Computed values

zinc-blende InAs [F-43m] by HSEsol => high-frequency dielectric constant ε_∞ 12.09, min ω_opt(Γ) 219 cm-1, ω_max(Γ) with LO–TO splitting 242 cm-1 [measured: electronic permittivity 12.25]
post-perovskite Fe2O3 [Cmcm] by DFT-HSE06 => high-frequency dielectric constant ε_∞ 7.10, refraction index 2.67, Δn 0.277, reflectance R (hν < E_g) 0.206, clamped-ion polarisability 7.65 Å³ per formula unit [measured: Fe2O3 (R-3c): electronic permittivity 7 (single crystal, in the basal plane, infrared reflectivity); Fe2O3 (hematite, R-3c): refractive index 3.15, size of the birefringence 0.28 (at 589 nm, approximate)]
CuBiF6 [R-3] by r2SCAN and HSE06 => high-frequency dielectric constant ε_∞ 3.86, ionic dielectric constant 7.42, refraction index 1.97, Δn 0.093, reflectance R (hν < E_g) 0.106, clamped-ion polarisability 13.4 Å³ per formula unit
KNaTeO3·3H2O [P31c] by DFT-HSE06 => high-frequency dielectric constant ε_∞ 2.54, refraction index 1.59, Δn 0.043, reflectance R (hν < E_g) 0.052, clamped-ion polarisability 13.2 Å³ per formula unit
Ca10V3O24P3F2 [P-6] by DFT-r2SCAN => high-frequency dielectric constant ε_∞ 3.06, ionic dielectric constant 7.12, refraction index 1.75, Δn 0.008, reflectance R (hν < E_g) 0.074, clamped-ion polarisability 53.1 Å³ per formula unit
CH3N4NaO2 [P21/c] by r2SCAN and r2SCAN+rVV10 => high-frequency dielectric constant ε_∞ 2.43, ionic dielectric constant 1.67, refraction index 1.56, Δn 0.228, reflectance R (hν < E_g) 0.048, clamped-ion polarisability 8.20 Å³ per formula unit
kesterite CZGeS by r2SCANh => high-frequency dielectric constant ε_∞ 7.05, min ω_opt(Γ) 80 cm-1, ω_max(Γ) with LO–TO splitting 403 cm-1 [measured: Cu2ZnGeS4 (phase not stated): electronic permittivity 6.3 (Sellmeier extrapolation to infinite wavelength, spectroscopic ellipsometry)]
SnAg2SrS4 [I222] by DFT-HSE06 => high-frequency dielectric constant ε_∞ 5.80, refraction index 2.41, Δn 0.244, reflectance R (hν < E_g) 0.171, clamped-ion polarisability 28.2 Å³ per formula unit
NiWO4 [P2/c], on the r2SCAN+D3 structure by DFT-HSE06 (remark: on the structure from r²SCAN+D3) => high-frequency dielectric constant ε_∞ 5.00
SrFeRhO6 [P312] by DFT-HSE06 => high-frequency dielectric constant ε_∞ 7.44, refraction index 2.73, Δn 1.147, reflectance R (hν < E_g) 0.215, clamped-ion polarisability 19.2 Å³ per formula unit
Ba3O2S [P-3m1] by DFT-r2SCAN => high-frequency dielectric constant ε_∞ 4.24, ionic dielectric constant 39.7, refraction index 2.06, Δn 0.004, reflectance R (hν < E_g) 0.120, clamped-ion polarisability 18.4 Å³ per formula unit
PbCs4Cl6 [R-3c] by DFT-HSE06 => high-frequency dielectric constant ε_∞ 2.72, refraction index 1.65, Δn 0.016, reflectance R (hν < E_g) 0.060, clamped-ion polarisability 35.4 Å³ per formula unit
terbium manganite (TbMnO3) [Pnma] by DFT-HSE06 => high-frequency dielectric constant ε_∞ 4.97, refraction index 2.23, Δn 0.085, reflectance R (hν < E_g) 0.145, clamped-ion polarisability 7.77 Å³ per formula unit [measured: electronic permittivity 5.5 (orthorhombic perovskite, single crystal, along b, fit to infrared reflectivity)]
Nb2NdCsO7 [Pmc21] by DFT-r2SCAN => high-frequency dielectric constant ε_∞ 4.19, ionic dielectric constant 18.9, refraction index 2.05, Δn 0.145, reflectance R (hν < E_g) 0.118, clamped-ion polarisability 20.8 Å³ per formula unit
Nb2BaXe5F22 [Fmmm] by DFT-r2SCAN => high-frequency dielectric constant ε_∞ 2.33, ionic dielectric constant 4.08, refraction index 1.53, Δn 0.115, reflectance R (hν < E_g) 0.044, clamped-ion polarisability 42.7 Å³ per formula unit
ZrSrSi2O7 [P21/c] by DFT-r2SCAN => high-frequency dielectric constant ε_∞ 3.08, ionic dielectric constant 7.56, refraction index 1.75, Δn 0.009, reflectance R (hν < E_g) 0.075, clamped-ion polarisability 14.4 Å³ per formula unit
HgZnS2 [Pna21] by DFT-r2SCAN => high-frequency dielectric constant ε_∞ 6.82, ionic dielectric constant 6.44, refraction index 2.61, Δn 0.059, reflectance R (hν < E_g) 0.199, clamped-ion polarisability 14.2 Å³ per formula unit
Al2BeMgSrN4 [P2/m] by DFT-HSE06 => high-frequency dielectric constant ε_∞ 4.69, min ω_opt(Γ) 84 cm-1, ω_max(Γ) with LO–TO splitting 905 cm-1
beryllonite (sodium beryllium phosphate), r2SCAN+rVV10 optimized structure by DFT-r2SCAN => high-frequency dielectric constant ε_∞ 2.45
Aurivillius-phase W2Bi2O9 [Pbcn] by DFT-HSE06 => high-frequency dielectric constant ε_∞ 5.23, refraction index 2.29, Δn 0.103, reflectance R (hν < E_g) 0.153, clamped-ion polarisability 24.7 Å³ per formula unit
TaPbF7 [P21/m] by r2SCAN0 => high-frequency dielectric constant ε_∞ 2.65, min ω_opt(Γ) 30 cm-1, ω_max(Γ) with LO–TO splitting 681 cm-1
Ba2InIrO6 [C2/m] by DFT-HSE06 => high-frequency dielectric constant ε_∞ 5.25, refraction index 2.29, Δn 0.122, reflectance R (hν < E_g) 0.154, clamped-ion polarisability 20.2 Å³ per formula unit
Mg3Ba2H10 [C2/m] by DFT-r2SCAN => high-frequency dielectric constant ε_∞ 4.07, ionic dielectric constant 9.39, refraction index 2.02, Δn 0.023, reflectance R (hν < E_g) 0.114, clamped-ion polarisability 23.0 Å³ per formula unit
jarosite-type KFe3Se2O14H6 by r2SCAN+U and HSE06 => high-frequency dielectric constant ε_∞ 3.24, ionic dielectric constant 4.91, refraction index 1.80, Δn 0.076, reflectance R (hν < E_g) 0.082, clamped-ion polarisability 28.5 Å³ per formula unit
argyrodite Ag7PS6 by DFT-r2SCAN => high-frequency dielectric constant ε_∞ 7.25, ionic dielectric constant 8.52, refraction index 2.69, Δn 0.000, reflectance R (hν < E_g) 0.210, clamped-ion polarisability 45.8 Å³ per formula unit
CuCdCl4·4H2O [P-1] by DFT-HSE06 => high-frequency dielectric constant ε_∞ 2.93, refraction index 1.71, Δn 0.149, reflectance R (hν < E_g) 0.069, clamped-ion polarisability 20.6 Å³ per formula unit
cubic lanthanum(III) oxide by DFT-r2SCAN => high-frequency dielectric constant ε_∞ 3.99, ionic dielectric constant 13.3, refraction index 2.00, Δn 0.000, reflectance R (hν < E_g) 0.111, clamped-ion polarisability 11.0 Å³ per formula unit [measured: La2O3 (P-3m1): electronic permittivity 4 (refractive index squared), refractive index 1.89 (at 2000 nm)]
VMnCuO4 [Cmcm] by HSE06, on the structure from r2SCAN+U => high-frequency dielectric constant ε_∞ 5.05
BaSb2F12 [P-1] by DFT-HSE06 => high-frequency dielectric constant ε_∞ 2.16, refraction index 1.47, Δn 0.021, reflectance R (hν < E_g) 0.036, clamped-ion polarisability 13.9 Å³ per formula unit